First-principles data

crystal, symmetry, system, theory, remark, result, experiment
tetragonal CoCu₂Ba₂O₂S₂, "I4/mmm, #139", -, PET-OMat-S (machine-learned potential), doubtful: it relaxed to a cell whose proportions differ from the given one's by over 8%, softest optical mode frequency at q = 0 (negative if unstable) 47.71 cm⁻¹, -
monoclinic Ta₂YLaO₈, "P2, #3", "+2.4% (001) biaxial strain, out-of-plane dimension fixed", PBEsol, -, softest optical mode frequency at q = 0 (negative if unstable) 65.69 cm⁻¹; mean high-frequency relative permittivity 4.670; directionally averaged long-wavelength refractive index 2.161, -
V2SiMoC4, P3m1, -, PET-MAD-S 1.6 (machine-learned potential), -, softest optical mode frequency at q = 0 (negative if unstable) 82.55 cm⁻¹, -
tetragonal ZnMgLa₂N, "P4/mmm, #123", at a pressure of 4.5 GPa, HISS, -, softest optical mode frequency at q = 0 (negative if unstable) -71.27 cm⁻¹, -
tetragonal AlScN₂, "P4/mmm, #123", +0.8% biaxial strain parallel to (001), N12, -, softest optical mode frequency at q = 0 (negative if unstable) 168.6 cm⁻¹, -
LaCuSi2, R-3m, -, PET-OMAD-S (machine-learned potential), -, softest optical mode frequency at q = 0 (negative if unstable) 75.31 cm⁻¹, -
tetragonal ZnTiSc₂C, "P4/mmm, #123", -, HSE06, -, softest optical mode frequency at q = 0 (negative if unstable) 122.5 cm⁻¹, -
full-Heusler AlFe₂Nb, "Fm-3m, #225", -2% biaxial strain parallel to (110), PBEsol, -, softest optical mode frequency at q = 0 (negative if unstable) 240.0 cm⁻¹, -
monoclinic Nb₃Li₂NaO₆, "Cm, #8", -, r²SCAN, -, softest optical mode frequency at q = 0 (negative if unstable) 167.8 cm⁻¹, -
AgHgInS3, Cm, -, r²SCAN, -, softest optical mode frequency at q = 0 (negative if unstable) 18.28 cm⁻¹, -
wolframite indium tantalate, -, +1% [010] uniaxial strain, r²SCAN, -, softest optical mode frequency at q = 0 (negative if unstable) 107.5 cm⁻¹; mean high-frequency relative permittivity 4.493; directionally averaged long-wavelength refractive index 2.120, -
tetragonal AgLaMgCa, "P4mm, #99", -, PBEsol, -, softest optical mode frequency at q = 0 (negative if unstable) 86.11 cm⁻¹; phonon resistivity ρ_ph perpendicular to c at T = 300 K 39.06 uOhm cm; phonon-limited resistivity along the c axis at 300 K 97.51 uOhm cm; λ_ep 0.526; electronic mean free path ℓ at 300 K 3.926 nm, -
NaSbTe2, R-3m, -, r²SCAN, -, softest optical mode frequency at q = 0 (negative if unstable) 60.56 cm⁻¹; phonon thermal conductivity along the c-axis at 300 K 0.652 W/(m·K), "NaSbTe2 (alloy, Fm-3m): thermal conductivity = 0.75 W/(m K) (300 K)"
SnGe3Si6, I-4m2, -3% uniaxial strain along [110], PET-MAD-S 1.6 (machine-learned potential), -, softest optical mode frequency at q = 0 (negative if unstable) 67.26 cm⁻¹, -
monoclinic AgSeO₃, "P2₁/m, #11", "+4.5% (001) biaxial strain, out-of-plane dimension fixed", MACE-MPA-0 (machine-learned potential), -, softest optical mode frequency at q = 0 (negative if unstable) -324.7 cm⁻¹, -
tetragonal Be₄PbSSe₄, "I-4m2, #119", -, r²SCAN, -, softest optical mode frequency at q = 0 (negative if unstable) 10.26 cm⁻¹, -
tetragonal SnGa₇Ba₂, "P-4m2, #115", -, PET-OMat-S (machine-learned potential), -, softest optical mode frequency at q = 0 (negative if unstable) 48.19 cm⁻¹, -
rhombohedral Sc₂As₂STe₅, "R3m, #160", -, r2SCAN+rVV10, -, softest optical mode frequency at q = 0 (negative if unstable) 21.27 cm⁻¹, -
CsLuSSe, R3m, -, r²SCAN, -, softest optical mode frequency at q = 0 (negative if unstable) 49.83 cm⁻¹; lattice thermal conductivity (κ_xx + κ_yy + κ_zz)/3 at 300 K 3.074 W/(m·K); 300 K lattice thermal conductivity (LTC) transverse to the c axis 3.620 W/(m·K); phonon thermal conductivity along the c-axis at 300 K 1.981 W/(m·K); average κ_L at 300 K (isotopically pure) 3.086 W/(m·K), -
hexagonal Zn₆ZrSc, "P-6m2, #187", -, PBEsol, -, softest optical mode frequency at q = 0 (negative if unstable) 57.16 cm⁻¹; phonon resistivity ρ_ph perpendicular to c at T = 300 K 27.66 uOhm cm; phonon-limited resistivity along the c axis at 300 K 24.60 uOhm cm; λ_ep 0.333; electronic mean free path ℓ at 300 K 7.893 nm, -
trigonal InLaSi₂, "P-3m1, #164", -, PBEsol, -, softest optical mode frequency at q = 0 (negative if unstable) 60.30 cm⁻¹, -
orthorhombic HgZnTe₂, "Pmn2₁, #31", at a pressure of 1 GPa, PET-OMat-S (machine-learned potential), -, softest optical mode frequency at q = 0 (negative if unstable) 20.50 cm⁻¹, -
hexagonal Mo₂CP, "P6₃/mmc, #194", -, MACE-MPA-0 (machine-learned potential), -, softest optical mode frequency at q = 0 (negative if unstable) 91.15 cm⁻¹, -
hcp Al, P63/mmc, -1.6% uniaxial strain along [0001], PBEsol, -, softest optical mode frequency at q = 0 (negative if unstable) 156.1 cm⁻¹, -